galena (PbS) (Fm-3m): calculated and measured properties

### Thermal expansion at 300 K
| source | value | notes |
|---|---|---|
| DFT (LDA) | 16.52 10⁻⁶/K | calculated |
| DFT-PBEsol | 19.78 10⁻⁶/K | calculated |
| r2SCAN+rVV10 | 22 10⁻⁶/K | calculated |
| PET-OMAD-S (machine-learned potential) | 22.42 10⁻⁶/K | calculated |
| lab | 19 10⁻⁶/K | galena, 300 K |
| lab | 20.27 10⁻⁶/K | cubic, 300 K |

### C11
| source | value | notes |
|---|---|---|
| SevenNet-0 (machine-learned potential) | 110.3 GPa | calculated |
| SevenNet-l3i5 (machine-learned potential) | 115.6 GPa | calculated |
| hybrid DFT (HSE06) | 135.9 GPa | calculated |
| PBE0 | 138 GPa | calculated |
| r2SCAN+D3 | 148 GPa | calculated |
| B3LYP | 117 GPa | calculated |
| DFT (LDA) | 163.8 GPa | calculated |
| PET-OMat-S (machine-learned potential) | 120.8 GPa | calculated |
| r2SCANh | 142 GPa | calculated |
| RPBE | 109 GPa | calculated |
| DFT-PBE | 125.5 GPa | calculated |
| DFT-PBEsol | 148.9 GPa | calculated |
| vdW-DF2 | 107 GPa | calculated |
| DFT (r2SCAN) | 138.9 GPa | calculated |
| lab | 126.1 GPa | rock salt, 300 K |
| lab | 127 GPa | rock salt, 300 K |
| lab | 124 GPa | 300 K |
| lab | 126 GPa | cubic, single crystal, 298 K |

### Heat capacity at 300 K
| source | value | notes |
|---|---|---|
| r2SCAN+rVV10 | 50.8 J/(K mol PbS) | calculated |
| DFT-PBEsol | 50.32 J/(K mol PbS) | calculated |
| DFT (LDA) | 49.88 J/(K mol PbS) | calculated |
| PET-OMAD-S (machine-learned potential) | 50.7 J/(K mol PbS) | calculated |
| lab | 49.4 J/(mol K) | heat capacity |
| lab | 49.5 J/(mol K) | heat capacity, 298.15 K, evaluated compilation |
| lab | 49.6 J/(mol K) | heat capacity, galena, 273 K |

### Density
| source | value | notes |
|---|---|---|
| DFT-PBEsol | 7.731 g/cm³ | calculated |
| rev-vdW-DF2 | 7.492 g/cm³ | calculated |
| optB86b-vdW | 7.52 g/cm³ | calculated |
| DFT-PBE | 7.33 g/cm³ | calculated |
| r2SCANh | 7.47 g/cm³ | calculated |
| hybrid DFT (HSE06) | 7.475 g/cm³ | calculated |
| HSEsol | 7.76 g/cm³ | calculated |
| vdW-DF3-opt2 | 7.53 g/cm³ | calculated |
| rVV10 | 7.248 g/cm³ | calculated |
| HSE06+D3 | 7.86 g/cm³ | calculated |
| r2SCAN+rVV10 | 7.58 g/cm³ | calculated |
| DFT (r2SCAN) | 7.45 g/cm³ | calculated |
| lab | 7.6 g/cm³ | rock salt, 300 K |
| lab | 7.5 g/cm³ | cubic |
| lab | 7.597 g/cm³ | galena, 298 K |
| lab | 7.59 g/cm³ | cubic, 293 K |

### Lattice thermal conductivity at 300 K
| source | value | notes |
|---|---|---|
| DFT-PBEsol | 2.056 W/(m K) | calculated |
| lab | 2.9 W/(m K) | thermal conductivity |
| lab | 2.3 W/(m K) | thermal conductivity, 300 K |
| lab | 2.5 W/(m K) | thermal conductivity, 300 K, experimental lattice conductivity quoted from El-Sharkawy 1983 |
| lab | 3 W/(m K) | thermal conductivity, 300 K, less the electrons' part, quoted experimental lattice conductivity |

### Highest zone-center phonon (calculated without LO-TO splitting)
| source | value | notes |
|---|---|---|
| PBE+D3 | 73.2 cm⁻¹ | calculated |
| r2SCAN+D4 | 52.5 cm⁻¹ | calculated |
| DFT-PBE | 43.61 cm⁻¹ | calculated |
| PET-MAD-S 1.6 (machine-learned potential) | 71.99 cm⁻¹ | calculated |
| DFT (LDA) | 79.07 cm⁻¹ | calculated |
| PBE0 | 28.8 cm⁻¹ | calculated |
| PET-OMAD, harmonic, on a structure that the potential relaxed and DFT didn't | 71.4 cm⁻¹ | calculated |
| PET-OMat, harmonic, on a structure that the potential relaxed and DFT didn't | 43.1 cm⁻¹ | calculated |
| revPBE+D3 | 82.9 cm⁻¹ | calculated |
| HSEsol | 58.7 cm⁻¹ | calculated |
| hybrid DFT (HSE06) | 36.46 cm⁻¹ | calculated |
| PET-OMat-S (machine-learned potential) | 41.43 cm⁻¹ | calculated |
| DFT (r2SCAN) | 42.21 cm⁻¹ | calculated |
| DFT-PBEsol | 70.68 cm⁻¹ | calculated |
| lab | 65 cm⁻¹ | at 300 K |
| lab | 65.04 cm⁻¹ | 300 K, zone-centre TO phonon |

### Young's modulus
| source | value | notes |
|---|---|---|
| PBE0 | 83.7 GPa | calculated |
| B3LYP | 77.3 GPa | calculated |
| hybrid DFT (HSE06) | 82.78 GPa | calculated |
| vdW-DF2 | 68.2 GPa | calculated |
| DFT-PBE | 76.39 GPa | calculated |
| optB86b-vdW | 80.7 GPa | calculated |
| rSCAN | 83.84 GPa | calculated |
| SevenNet-0 (machine-learned potential) | 59.26 GPa | calculated |
| WC | 81.53 GPa | calculated |
| DFT-PBEsol | 83.99 GPa | calculated |
| BEEF-vdW | 73.3 GPa | calculated |
| RPBE | 70.5 GPa | calculated |
| DFT (LDA) | 88.82 GPa | calculated |
| revPBE+D3 | 81.1 GPa | calculated |
| lab | 84 GPa | cubic, polycrystal, 293 K, isotropic average from single-crystal data |
| lab | 70.4 GPa | ultrasonic pulse echo |
| lab | 70.2 GPa | 300 K, from measured sound speeds, ultrasonic pulse-echo |
| lab | 83.3 GPa | galena, isotropic mean value for mineral |

### LO phonon
| source | value | notes |
|---|---|---|
| HSEsol | 227 cm⁻¹ | calculated |
| r2SCAN+rVV10 | 225 cm⁻¹ | calculated |
| revPBE+D3 | 217 cm⁻¹ | calculated |
| revPBE | 205 cm⁻¹ | calculated |
| r2SCAN+D3 | 224 cm⁻¹ | calculated |
| DFT (r2SCAN) | 221 cm⁻¹ | calculated |
| r2SCAN+D4 | 223 cm⁻¹ | calculated |
| PBE0 | 232 cm⁻¹ | calculated |
| RPBE | 205 cm⁻¹ | calculated |
| DFT-PBE | 204 cm⁻¹ | calculated |
| B3LYP | 223 cm⁻¹ | calculated |
| PBE+D3 | 210 cm⁻¹ | calculated |
| hybrid DFT (HSE06) | 227 cm⁻¹ | calculated |
| r2SCANh | 229 cm⁻¹ | calculated |
| lab | 212 cm⁻¹ | single crystal, 298 K, infrared reflectivity oscillator fit |
| lab | 204.8 cm⁻¹ | 300 K |
| lab | 25.4 meV, or 205 cm⁻¹ | rock salt, 4 K |
| lab | 223 cm⁻¹ | cubic |

### Volume
| source | value | notes |
|---|---|---|
| DFT (LDA) | 24.86 Å³/atom | calculated |
| rSCAN | 26.44 Å³/atom | calculated |
| DFT (r2SCAN) | 26.65 Å³/atom | calculated |
| SevenNet-0 (machine-learned potential) | 27.14 Å³/atom | calculated |
| rev-vdW-DF2 | 26.55 Å³/atom | calculated |
| PW91 | 26.97 Å³/atom | calculated |
| RPBE | 27.99 Å³/atom | calculated |
| SevenNet-l3i5 (machine-learned potential) | 27.12 Å³/atom | calculated |
| hybrid DFT (HSE06) | 26.58 Å³/atom | calculated |
| r2SCAN+D4 | 26.34 Å³/atom | calculated |
| SCAN | 26.35 Å³/atom | calculated |
| DFT-PBEsol | 25.7 Å³/atom | calculated |
| DFT-PBE | 27.08 Å³/atom | calculated |
| r2SCANh | 26.58 Å³/atom | calculated |
| lab | 26.15 Å³/atom | diffraction |
| lab | 25.86 Å³/atom | 120 K, diffraction |
| lab | 25.98 Å³/atom | 200 K, diffraction |

### Mean speed of sound
| source | value | notes |
|---|---|---|
| r2SCAN+rVV10 | 2.33 km/s | calculated |
| lab | 2.128 km/s | - |